Computed values

formula  symmetry  system  theory  remark  result  measured
copper indium aluminum selenide Cu₂InAlSe₄  I4̄, No. 82  -  DFT (r2SCAN)  -  heat capacity C_v at 50 K 70.4 J/(mol K); heat capacity C_v at 100 K 131.2 J/(mol K); heat capacity C_v at 200 K 175.2 J/(mol K); heat capacity C_v at 298 K 187.2 J/(mol K); heat capacity C_v at 600 K 196.0 J/(mol K); heat capacity C_v at 1000 K 198.4 J/(mol K)  -
InSbTe₂  P2₁/m, No. 11  -  r²SCAN+rVV10  -  E_hull 108 meV atom⁻¹; cohesive energy of the solid 2.79 eV per atom; density of states at the Fermi level 0.14 per eV per atom; γ_bare 1.28 mJ/(mol K²); mass per unit volume 6.52 g/cm³; spin-orbit-corrected formation energy per atom -0.177 eV per atom  -
Co₇Au intermetallic  Fm3̄m, No. 225  -  PBEsol+DMFT  -  γ 209.52 mJ/(mol K²)  -
NbNiPd₆ intermetallic  Fmmm, No. 69  -  DFT (r2SCAN)  -  E_hull 70 meV atom⁻¹; cohesive energy of the solid 4.69 eV per atom; density of states at the Fermi level 0.45 per eV per atom; γ_bare 8.40 mJ/(mol K²); mass per unit volume 11.22 g/cm³  -
Ti₂Mn₃Al intermetallic  Cmmm, No. 65  -  PBEsol+DMFT  -  γ 67.38 mJ/(mol K²)  -
Hg₃AsO₄Br  P2₁3, No. 198  -  DFT (r2SCAN)  -  heat capacity C_v at 50 K 78.3 J/(mol K); heat capacity C_v at 100 K 123.3 J/(mol K); heat capacity C_v at 200 K 166.5 J/(mol K); heat capacity C_v at 298 K 188.1 J/(mol K); heat capacity C_v at 600 K 212.4 J/(mol K); heat capacity C_v at 1000 K 219.6 J/(mol K)  -
LaAuSi  I-4m2  -  DFT (r2SCAN)  -  E_hull 39 meV atom⁻¹; cohesive energy of the solid 4.91 eV per atom; density of states at the Fermi level 0.55 per eV per atom; γ_bare 3.87 mJ/(mol K²); mass per unit volume 8.59 g/cm³; spin-orbit-corrected formation energy per atom -0.929 eV per atom  -
Sr3Ag2In7  R-3m  -  DFT (r2SCAN)  -  E_hull 58 meV atom⁻¹; cohesive energy of the solid 2.75 eV per atom; density of states at the Fermi level 0.39 per eV per atom; γ_bare 11.0 mJ/(mol K²); mass per unit volume 6.63 g/cm³  -
Rb₅Np₂O₁₂  C2/m, No. 12  -  DFT (r2SCAN)  -  E_hull 137 meV atom⁻¹; cohesive energy of the solid 4.46 eV per atom; density of states at the Fermi level 0.35 per eV per atom; γ_bare 15.6 mJ/(mol K²); mass per unit volume 4.83 g/cm³; spin-orbit-corrected formation energy per atom -2.046 eV per atom  -
CaLa4Ag5  P4/mmm  -  DFT (r2SCAN)  -  E_hull 18 meV atom⁻¹; cohesive energy of the solid 3.48 eV per atom; density of states at the Fermi level 0.76 per eV per atom; γ_bare 17.9 mJ/(mol K²); mass per unit volume 6.90 g/cm³  -
NbCo₅PtAl intermetallic  Amm2, No. 38  -  PBEsol+DMFT  -  γ 36.344 mJ/(mol K²)  -
PtNi₂Cu₃ intermetallic  P6̄m2, No. 187  -  PBEsol+DMFT  -  γ 18.984 mJ/(mol K²)  -
Ca2PdPt2  C2/c  -  DFT (r2SCAN)  -  E_hull 45 meV atom⁻¹; cohesive energy of the solid 4.80 eV per atom; density of states at the Fermi level 0.34 per eV per atom; γ_bare 4.00 mJ/(mol K²); mass per unit volume 9.22 g/cm³; spin-orbit-corrected formation energy per atom -0.838 eV per atom  -
Cu₄LaAsP₂  P4/nmm, No. 129  -  DFT (r2SCAN)  -  E_hull 39 meV atom⁻¹; cohesive energy of the solid 4.17 eV per atom; density of states at the Fermi level 0.15 per eV per atom; γ_bare 2.80 mJ/(mol K²); mass per unit volume 6.90 g/cm³  -
La₆ZnIn intermetallic  I4/mmm, No. 139  -  DFT (r2SCAN)  -  E_hull 28 meV atom⁻¹; cohesive energy of the solid 3.69 eV per atom; density of states at the Fermi level 0.78 per eV per atom; γ_bare 14.72 mJ/(mol K²); mass per unit volume 6.17 g/cm³  -
Ta4V2Au3C3  C2/c  -  DFT (r2SCAN)  -  E_hull 38 meV atom⁻¹; cohesive energy of the solid 6.66 eV per atom; density of states at the Fermi level 0.59 per eV per atom; γ_bare 16.6 mJ/(mol K²); mass per unit volume 14.38 g/cm³; spin-orbit-corrected formation energy per atom -0.482 eV per atom  -
Mg3Si9B36C  R3m  -  DFT (r2SCAN)  -  heat capacity C_v at 50 K 44 J/(mol K); heat capacity C_v at 100 K 142 J/(mol K); heat capacity C_v at 200 K 402 J/(mol K); heat capacity C_v at 298 K 642 J/(mol K); heat capacity C_v at 600 K 1004 J/(mol K); heat capacity C_v at 1000 K 1137 J/(mol K)  -
TiZrCN  R3m  -  PBEsol+DMFT  -  γ 3.148 mJ/(mol K²)  -
tantalum copper silicide Ta₄CuSi  I422, No. 97  -  DFT (r2SCAN)  -  E_hull 0.0 meV atom⁻¹; cohesive energy of the solid 7.10 eV per atom; density of states at the Fermi level 0.53 per eV per atom; γ_bare 7.44 mJ/(mol K²); mass per unit volume 14.15 g/cm³; spin-orbit-corrected formation energy per atom -0.375 eV per atom  -
titanium germanide TiGe  P6̄m2, No. 187  same cell size and shape as SnGe  PBEsol+DMFT  -  γ 11.060 mJ/(mol K²)  -
barium magnesium gallium nitride BaMg₂Ga₂N₄  Cm, No. 8  -  DFT (r2SCAN)  -  heat capacity C_v at 50 K 26.1 J/(mol K); heat capacity C_v at 100 K 70.2 J/(mol K); heat capacity C_v at 200 K 136.8 J/(mol K); heat capacity C_v at 298 K 172.8 J/(mol K); heat capacity C_v at 600 K 208.8 J/(mol K); heat capacity C_v at 1000 K 218.7 J/(mol K)  -
niobium vanadium sulfide NbVS₅  P2₁/m, No. 11  -  PBEsol+DMFT  -  γ 8.771 mJ/(mol K²)  -
Ca₂Au₄InGa₃ intermetallic  P4̄m2, No. 115  -  DFT (r2SCAN)  -  E_hull 8 meV atom⁻¹; cohesive energy of the solid 3.47 eV per atom; density of states at the Fermi level 0.40 per eV per atom; γ_bare 9.3 mJ/(mol K²); mass per unit volume 9.39 g/cm³; spin-orbit-corrected formation energy per atom -0.613 eV per atom  -
barium lanthanum telluride BaLaTe₄  C2/m, No. 12  -  r²SCAN+rVV10  -  phonon contribution to the entropy (T = 50 K) 58.8 J/(mol K); phonon contribution to the entropy (T = 100 K) 136.8 J/(mol K); phonon contribution to the entropy (T = 200 K) 232.8 J/(mol K); phonon contribution to the entropy (T = 298 K) 291.0 J/(mol K); phonon contribution to the entropy (T = 600 K) 394.8 J/(mol K); phonon contribution to the entropy (T = 1000 K) 471.0 J/(mol K)  -
UPb3  Pm-3m  -  DFT (r2SCAN)  -  E_hull 0.0 meV atom⁻¹; cohesive energy of the solid 3.62 eV per atom; density of states at the Fermi level 0.62 per eV per atom; γ_bare 5.84 mJ/(mol K²); mass per unit volume 12.44 g/cm³; spin-orbit-corrected formation energy per atom -0.163 eV per atom  Sommerfeld coefficient = 110 mJ/(mol K²), density = 12.93 g/cm³ (L12, X-ray density, X-ray powder diffraction), formation enthalpy = -65.92 kJ/mol, or -0.1708 eV/atom (AuCu3 type, 298.15 K)
Sc₄Pd₂AuGa intermetallic  R3̄m, No. 166  -  DFT (r2SCAN)  -  E_hull 5 meV atom⁻¹; cohesive energy of the solid 4.66 eV per atom; density of states at the Fermi level 0.62 per eV per atom; γ_bare 11.60 mJ/(mol K²); mass per unit volume 7.38 g/cm³; spin-orbit-corrected formation energy per atom -0.845 eV per atom  -
non-crystalline 75SnO₂·25In₂O₃  -  -  r²SCAN+rVV10  a learned potential made the glass  vibrational contribution to the entropy at room temperature 2.49 k_B per atom; zero-point energy per atom 65.8 meV atom⁻¹  -
EuCu₂Sn₂ intermetallic  C2/m, No. 12  -  DFT (r2SCAN)  -  E_hull 0.0 meV atom⁻¹; cohesive energy of the solid 3.70 eV per atom; density of states at the Fermi level 0.60 per eV per atom; γ_bare 7.00 mJ/(mol K²); mass per unit volume 7.97 g/cm³; spin-orbit-corrected formation energy per atom -0.400 eV per atom  -
cesium indium uranium sulfide Cs₃InU₃S₈  R3̄m, No. 166  -  r²SCAN+rVV10  -  E_hull 45 meV atom⁻¹; cohesive energy of the solid 4.77 eV per atom; density of states at the Fermi level 0.30 per eV per atom; γ_bare 10.5 mJ/(mol K²); mass per unit volume 5.33 g/cm³; spin-orbit-corrected formation energy per atom -1.593 eV per atom  -
Zr₅Sb₃As  P6₃/mcm, No. 193  -  r²SCAN+rVV10, harmonic  -  maximum phonon frequency (r2SCAN) 270 cm-1; r2SCAN phonon entropy S_ph(298 K) 315.0 J/(mol K); r²SCAN minimum phonon frequency (negative if imaginary, otherwise set to 0) 0 cm-1; RMS displacement of Sb along one axis at 0 K (r2SCAN) 0.034 Å; centroid of the Sb-projected phonon DOS calculated with r2SCAN 137 cm-1; Sb-sublattice mean force constant at the r2SCAN level 148 N/m  -
Pd₃PtAu₂ intermetallic  Cmmm, No. 65  -  DFT (r2SCAN)  -  E_hull 44 meV atom⁻¹; cohesive energy of the solid 4.18 eV per atom; density of states at the Fermi level 1.03 per eV per atom; γ_bare 14.58 mJ/(mol K²); mass per unit volume 15.91 g/cm³; spin-orbit-corrected formation energy per atom -0.056 eV per atom  -
UCs₂AsSe₆  P3̄m1, No. 164  -  r²SCAN+rVV10  -  E_hull 106 meV atom⁻¹; cohesive energy of the solid 3.64 eV per atom; density of states at the Fermi level 0.29 per eV per atom; γ_bare 6.8 mJ/(mol K²); mass per unit volume 5.60 g/cm³; spin-orbit-corrected formation energy per atom -0.976 eV per atom  -